DFT results

compound; space group; lab value; functional; result
Ca₂FeSbO₆; No. 87; -; r2SCAN; average on-site plus induced spin moment μs per Fe 4.93 μ_B
B2 MgAg; -; formation enthalpy -36.9 kJ/mol, or -0.1912 eV/atom (273 K, tin solution calorimetry); r2SCAN; ΔHf -0.22 eV atom⁻¹